[r²SCAN+rVV10] Zr2Te3Se (P-3m1): volume = 29.8 Å³ per atom
[r2SCAN] In4Zr3Sc (P4/mmm): electrons per atom (filled shells, In 5p) = 2.3, band centre from the Fermi level (filled shells, In 5p) = -2.72 eV
[r²SCAN+rVV10] NpTlK2Cl6 (P2_1/c): energy above hull = 60 meV/atom, cohesive energy = 3.84 eV/atom, density = 3.88 g/cm³, formation energy with spin-orbit coupling = -2.103 eV/atom
[PET-MAD, harmonic, on a structure that the potential relaxed and DFT didn't] Bi4O5S (P2/c): lowest optical phonon at Γ (negative if imaginary) by a learned potential = -18 cm⁻¹, highest phonon at Γ without the LO shift by a learned potential = 577 cm⁻¹, lowest phonon among the waves that double the cell (negative if imaginary) by a learned potential = -22 cm⁻¹, most imaginary phonon (negative, or 0 if there is none) by a learned potential = -22 cm⁻¹, top of the phonon spectrum by a learned potential = 590 cm⁻¹
[PBEsol] Ni4Ge3Si (P2_1/m): superconducting temperature at other mu star (0.10) = 0.00 K, superconducting temperature at other mu star (0.16) = 0.00 K
[r2SCAN] La4As2O4S5 (P1): refractive indices for light polarised (at θ = 87° from z and φ = −130° from x) = 2.320, refractive indices for light polarised (at θ = 43° from z and φ = −37° from x) = 2.393, refractive indices for light polarised (at θ = 47° from z and φ = 136° from x) = 2.483
[r²SCANh] Hg3SeTe2 (P-4m2), with the lattice vectors of Cd3SeTe2: calculated band gap = 0.00 eV
[r²SCAN with spin–orbit coupling] AlCaSiN3 (P2_1), negative charge carriers (e⁻): highest power factor over relaxation time (300 K) = 5.5 ×10¹⁰ W/(m K² s), highest power factor over relaxation time (600 K) = 15 ×10¹⁰ W/(m K² s), highest power factor over relaxation time (900 K) = 30 ×10¹⁰ W/(m K² s)
[r2SCAN] PbPdNa2 (C2/m): absorption of a small sphere in water (400 to 700 nm) = 25 μm²/μm³, absorption of a small sphere in water (700 to 1350 nm) = 7.6 μm²/μm³
[r2SCAN] hexagonal InGdO3: other spins edge below the valence band top = 0.04 eV, other spins edge above the conduction band bottom = 0.03 eV
[r2SCAN] SnAl4Ru5 (P4/mmm): field gradient Vzz (Sn) = -2.28 ×10²¹ V/m², field gradient's asymmetry (Sn) = 0.00
[r²SCAN with spin–orbit coupling] monazite-type BiPO4 (P2_1/c): valence spin splitting = 0.00 meV, valence spin splitting coefficient α = 0.00 eV Å, conduction spin splitting = 0.00 meV, conduction spin splitting coefficient α = 0.00 eV Å
[PBE] B2 RuTi (Pm-3m): energy of formation = -0.75 eV per atom [experimental value: formation enthalpy -154 kJ/mol (by calorimetry)]
[r2SCAN] AlPdZr (P-62m): elastic constant (C11) = 230 GPa, elastic constant (C12) = 89.8 GPa, elastic constant (C13) = 124 GPa, elastic constant (C33) = 180 GPa, elastic constant (C44) = 84.9 GPa
[r2SCAN] Ru4Hf3P4 (Immm): interband ε2 (0.5 eV) = 50, interband ε2 (0.75 eV) = 27, interband ε2 (1 eV) = 23, interband ε2 (1.25 eV) = 24, interband ε2 (1.5 eV) = 24, interband ε2 (2 eV) = 20
[r²SCAN+U] Cu6BiCs4SbF22 (P1) (remark: the magnetic order is undecided): largest atomic moment = 0.82 μB, magnetisation = 0.04 T, lead of parallel spins over the best other order = -15 meV per magnetic atom
[r²SCAN+U] Cs2UW3O12 (P2/m): net spin moment (with spin-orbit coupling) = 0.93 μB per formula unit
[r2SCAN] V6MnGe (Pm-3): net moment = 0.01 μB per atom
[r²SCAN+rVV10] BiSn2Rb2As (P3m1): electron mass (in the ab plane) = 0.27 m_e, electron mass (along c) = 1.2 m_e
[r2SCAN] PtCo2Sc (P4mm): energy of formation = -0.60 eV per atom
[PET-MAD-S 1.6 (machine-learned potential)] AgCsGeF6 (P312): lowest optical phonon at the zone centre (negative if imaginary) = 12.48 cm⁻¹
[r2SCAN] PtAg2 (P-3m1): density = 13.89 g/cm³, cohesive energy = 3.82 eV/atom, states at Fermi level = 0.429 per eV per atom
[PET-MAD-S 1.6 (machine-learned potential)] Pt3Li2 (P-3m1): bulk modulus = 127 GPa
[r²SCAN+U] spinel CoCr2O4 (Fd-3m): rms displacement along one axis at 0 K (Co) = 0.039 Å, rms displacement along one axis at 0 K (Cr) = 0.035 Å, rms displacement along one axis at 0 K (O) = 0.050 Å
[r²SCAN+rVV10] ZnPbRbBr5 (C2/c): field gradient Vzz (Rb) = 3.92 ×10²¹ V/m², field gradient's asymmetry (Rb) = 0.57, quadrupole coupling size (Rb) = 12.6 MHz, highest NQR line (Rb) = 6.66 MHz, field gradient Vzz (Pb) = -22.1 ×10²¹ V/m², field gradient's asymmetry (Pb) = 0.19
[r²SCAN+rVV10 with HSE06 band edges] CaSrTeSe (R3m), N_Se defect (remark: further charges may be stable): emission width at 300 K (electron capture at charge 0) = 0.42 eV
[r²SCAN with spin–orbit coupling] TaAgF6 (P-31c), hole transport (remark: The holes are so heavy that they may hop rather than move in bands, which the calculation assumes): Seebeck coefficient at 900 K (doping 1e+18 per cm³) = 873 μV/K, Seebeck coefficient at 900 K (doping 1e+19 per cm³) = 674 μV/K, Seebeck coefficient at 900 K (doping 1e+20 per cm³) = 476 μV/K, Seebeck coefficient at 900 K (doping 1e+21 per cm³) = 276 μV/K
[r²SCAN+rVV10] amorphous Sn65Ga35 oxide (remark: a learned potential made the glass): harmonic heat capacity (100 K) = 0.164 J/(g K), harmonic heat capacity (150 K) = 0.248 J/(g K), harmonic heat capacity (200 K) = 0.315 J/(g K), harmonic heat capacity (250 K) = 0.365 J/(g K), harmonic heat capacity (300 K) = 0.402 J/(g K), harmonic heat capacity (400 K) = 0.450 J/(g K)
[r2SCAN] SrLaIr (P21/m): unscreened plasma energy of free electrons = 2.38 eV, least unscreened plasma energy over polarisations = 1.86 eV, lowest plasmon = 10.70 eV, sunlight absorbed by an opaque piece = 49 %, daylight through a 10 nm film = 41 %, width of hyperbolic range = 0.00 eV
[r²SCAN+U] Ba8GeMo7O32 (P2): net moment = 0.04 μB per atom
[the RPA on formation and cohesion (on r²SCAN's orbitals)] gamma-AgMgSb: cohesive energy by the RPA = 2.54 eV per atom, formation energy by the RPA = -0.26 eV per atom
[r2SCAN] FeCaTeO6 (P312), all spins aligned parallel (remark: doubtful: the cell isn't fully relaxed): volume = 12.3 Å³ per atom